## Rb4Gd2MgHfO8 in Cmcm, No. 63
r²SCAN+rVV10 results
volume: 16 Å³/atom

## ordered Cd0.25Zn0.5Hg0.25S0.75Se0.25 in P1, No. 1
DFT-PBEsol results
volume: 23 Å³/atom

## Ni12AlSb3 in P4/mmm, No. 123
DFT-r2SCAN results
volume: 12 Å³/atom

## ordered In0.8Al0.2Sb in R3m, No. 160
PET-OMAD-S (machine-learned potential) results
volume: 33 Å³/atom

## PdAu2In3Sn in P-1, No. 2
DFT-PBEsol results
volume: 22 Å³/atom

## Zr4Se3S in C2
PET-OMat-S (machine-learned potential) results
volume: 20 Å³/atom

## L12 Fe3Ga in Pm-3m, No. 221
PET-OMat-S (machine-learned potential) results
volume: 12 Å³/atom
expt.: volume 12.45 Å³/atom (diffraction)

## HfZrCoNi in Amm2, No. 38
DFT-HSE06 results
volume: 16 Å³/atom